We ran r2SCAN+rVV10 on C25H28N2O12S2 [P1, #1] and found that its ΔE_hull is 206 meV atom⁻¹, its cohesive energy (E_coh) is 4.85 eV per atom and its calculated density is 1.55 g/cm^3.
We ran r2SCAN on Sc6Ru2Al [Immm, #71] and found that its average Bader volume of Sc is 14.4 Å^3, its average Bader volume of Ru is 32.3 Å^3 and its average Bader volume of Al is 35.3 Å^3.
When InMo3Se3 [P63/m, #176] is calculated with r2SCAN, the absorption cross section per unit volume of a small sphere in water from 400 to 700 nm is 6.0 μm²/μm³ and the absorption cross section per unit volume of a small sphere in water from 700 to 1350 nm is 0.89 μm²/μm³.
We ran r2SCAN+SOC on CoRh6Pt [C2/m, #12] and found that its MAE/V is 0.46 MJ/m³ and its E_MCA is 0.31 meV per magnetic atom.
When SrZn2Bi2 [P-3m1, #164] is calculated with HSE06, the calculated fundamental gap including spin–orbit effects is 0.00 eV.
We ran B3LYP on AgCd2AlO4 [I-42m, #121] and found that its ε_inf is 3.92, its frequency of the lowest Γ-point optical mode is 54 1/cm and its highest Γ-point phonon frequency including LO–TO splitting is 739 1/cm.
We ran r2SCAN+U on YVO3 [C2/c, #15] (remark: without LO-TO splitting) and found that its top zone-centre optical mode is 705 1/cm.
When C2H8Co3O10S2 [P21/c] is calculated with r2SCAN+rVV10, the stiffness coefficient c44 is 30.7 GPa, the stiffness coefficient c55 is 40.0 GPa, the stiffness coefficient c66 is 21.6 GPa, the stiffness coefficient c15 is 20.1 GPa, the stiffness coefficient c25 is 5.4 GPa and the stiffness coefficient c35 is 22.1 GPa.
We ran HSE06 on a K2NiF4-type Rb2MgF4(116) slab [I4/mmm, #139] (RbF-terminated, with half a layer of F and Mg beneath, from the bulk band edges) and found that its VBM depth below vacuum is 8.13 eV.
When KAgHfSeS2 [P21/m, #11] is calculated with r2SCAN shifted to the HSE06 gap, the refractive index for 589 nm light polarised at an angle of 20° to the a-axis is 2.54, the refractive index along the b axis at 589 nm is 2.83 and the n at 589 nm along the indicatrix axis 38° from the crystallographic c axis is 2.91.
When CuMg4O5 [C2/m] is calculated with r2SCAN shifted to the HSE06 gap, the direct absorption onset at α = 1 μm⁻¹ is 3.68 eV, the calculated absorption onset relative to the band gap is 0.05 eV, the direct absorption onset at α = 10 μm⁻¹ is 3.70 eV, the direct optical absorption coefficient α at λ = 589 nm is 0.00 per μm and the photovoltaic efficiency limit of a 0.5 μm film from direct optical transitions is 0.5 %.
When an Y substitutional on Ba in Ba2CaF6 [Immm, #71] is calculated with r2SCAN with HSE06 band edges, the trap level Et − Ev (+/0) is 7.83 eV, the donor ionization energy (+/0) is 0.83 eV, the acceptor ionization energy (0/-) is 8.00 eV, the trap depth Ec − Et (0/-) is 0.66 eV, the trap level Et − Ev (-/2-) is 8.26 eV and the trap depth Ec − Et (-/2-) is 0.40 eV.
We ran CCSD(T) embedded in RPA+ on O diffusing interstitially in β-Si3N4 (net charge 0) (remark: this method missed its lab check) and found that its energy barrier to migration along [0 0 1] is 1.29 eV.
We ran r2SCAN+U with independent particles and HSE06's gap, at long wavelengths on CuFeO3 [R-3, #148] (gap: HSE06, wavelength: 589, thickness: 200) and found that its index of refraction n(λ → ∞) at the independent-particle level is 3.15 and its IPA birefringence Δn(0) in the static limit is 0.095.
We ran r2SCAN+rVV10 on C11H16N6O6 [P-1, #2] and found that its density of states effective mass for electrons is 9.9 m_0, its Nc at 300 K is 7.8e+20 cm⁻³, its energy offset of the second conduction band from the first is 0.00 eV, its effective hole mass is 13 m_0, its effective hole mass for density of states calculations is 8.9 m_0 and its effective valence band density of states (300 K) is 6.7e+20 cm⁻³.
When SrSn4Se2S3 [Immm, #71] (using the SrPb4Se2S3 cell parameters) is calculated with evGW0@PBEsol, the calculated smallest direct gap is 0.607 eV.
We ran N12-SX on ordered W0.5Mo0.5S2 [P-6m2, #187] (+1.5% equibiaxial strain in (0001)) and found that its calculated smallest direct gap is 1.754 eV. In experiments on unstrained W0.5Mo0.5S2 (alloy, 2H, P63/mmc), the smallest direct gap is 1.94 eV (80 K, reflectance spectroscopy).
We ran r2SCAN+rVV10 on the RuO2(110)/monolayer InSe contact and found that its energy per unit area to separate the interface into unrelaxed slabs is 0.385 J/m², its sheet-to-surface distance is 2.271 Å, its contact work function is 5.464 eV and its change in vacuum level upon adsorption of the 2D material is -0.256 eV.
We ran r2SCAN on Y2HfO5 [Pnma] (at 600 K) and found that its median speed of heat-carrying phonons along the highest-κ direction is 2.3 km s⁻¹ and its median τ of heat-carrying phonons along the κ_max direction is 3.6 ps.
When ZrZnGe [P4/nmm, #129] is calculated with r2SCAN, the absorption cross section per unit volume of a small sphere in water from 400 to 700 nm is 11 μm²/μm³ and the absorption cross section per unit volume of a small sphere in water from 700 to 1350 nm is 5.3 μm²/μm³.
When ZrNi2Au [I-4m2, #119] is calculated with r2SCAN, the CIELAB lightness L* is 80, the colour parameter a* is -2, the CIE 1976 b* coordinate is -1 and the C* (CIELAB color) is 2.
When CaZr2Ni2 [I4/mmm, #139] is calculated with HSE06, the lowest ω_opt(Γ) (< 0 if imaginary) is 120.8 1/cm.
We ran HSE06 on HgZn2In2O6 [R3m, #160] and found that its calculated density is 7.281 g/cm^3, its average distance from each atom to its closest neighbor is 2.045 Å, its lattice parameter a is 3.446 Å, its cell length c is 43.72 Å and its Hg-site bond length averaged over the 4 nearest neighbours is 2.236 Å.
When Fr2LiYbI6 [Fm-3m, #225] is calculated with r2SCAN+rVV10, the bare plasma frequency ωpl is 0.71 eV, the Fermi velocity vF (rms) is 1.08 ×10⁵ m/s, the product of electrical resistivity ρ and carrier mean free path λ is 117 ×10⁻¹⁶ Ω m² and the transport spin polarization Pt is -61 %.